First-principles data

CsLiMgS2 in C2/m by HSE06 => computed largest gap near EF 4.230 eV, computed electronic gap between occupied and empty levels 4.230 eV
stannite Cu₂CdGeTe₄, substitutional Mg on the Cu site (Mg_Cu), 1 of 8 replaced by HSE06 (remark: doubtful) => computed largest gap near EF 0.568 eV
Pb₄SSe₂Te in #65 by r2SCAN+rVV10 => computed largest gap near EF 0.471 eV, computed electronic gap between occupied and empty levels 0.471 eV
germania in #40, substitutional Se on the O site (Se_O) (site 2 of 3), 1 of 24 replaced by PBEsol => computed largest gap near EF 2.221 eV, computed electronic gap between occupied and empty levels 2.221 eV [measured: undoped GeO2 (rutile, P42/mnm): band gap 4.6 eV]
La₃CdAlS₇ in #173 by HSE06 => computed largest gap near EF 3.356 eV, computed electronic gap between occupied and empty levels 3.356 eV
PdSi₃P₄ in #121 by HSE06 => computed largest gap near EF 0.964 eV, computed electronic gap between occupied and empty levels 0.964 eV
CaYCuTe₃ in #63, substitutional Zn on the Cu site (Zn_Cu), 1 of 6 replaced by r2SCAN => computed largest gap near EF 0.876 eV, computed electronic gap between occupied and empty levels 0.000 eV
Ba₄Pd₈SbS₁₅ in #8 by HSE06 => computed largest gap near EF 0.489 eV, computed electronic gap between occupied and empty levels 0.489 eV, max. atomic spin moment ms 0.459 μB
ilmenite-type nickel(II) titanate, substitutional Pt on the Ti site (Pt_Ti), 1 of 8 replaced by HSE06 => computed largest gap near EF 3.529 eV, computed electronic gap between occupied and empty levels 3.529 eV, cell spin magnetic moment 16 μB, max. atomic spin moment ms 1.720 μB
FeSeS in #14, neutral vacancy on the Fe sublattice (V_Fe), 24-site supercell by GW (G₀W₀@r2SCAN) => computed largest gap near EF 0.736 eV
NaO₂Br in #14, neutral native O interstitial (Oᵢ), 32-site supercell by DD-r2SCANH => computed largest gap near EF 5.340 eV, computed electronic gap between occupied and empty levels 5.340 eV
silicon phosphide, substitutional As on the Si site (As_Si) in a sheet, 1 of 32 replaced by PBEsol => computed largest gap near EF 1.217 eV, computed electronic gap between occupied and empty levels 0.000 eV
baddeleyite-type TiO2 in P21/c by evGW0@r2SCAN => computed largest gap near EF 3.935 eV, computed electronic gap between occupied and empty levels 3.935 eV [measured: TiO2 (phase not stated): band gap 3.03 eV (0 K)]
Zn₃Se₂Te in #119, substitutional S on the Se site (S_Se), 1 of 10 replaced by HSE06 => computed largest gap near EF 2.075 eV, computed electronic gap between occupied and empty levels 2.075 eV
rock salt gallium nitride in #225, substitutional Ta on the Ga site (Ta_Ga), 1 of 27 replaced by r2SCAN+D3(BJ)-ATM+SOC => computed largest gap near EF 1.301 eV, computed electronic gap between occupied and empty levels 0.000 eV [measured: undoped GaN (wurtzite, P63mc): band gap 3.5 eV]
Mg₂Cd₄SSe₅ in #6 by HSE06 => computed largest gap near EF 2.056 eV, computed electronic gap between occupied and empty levels 2.056 eV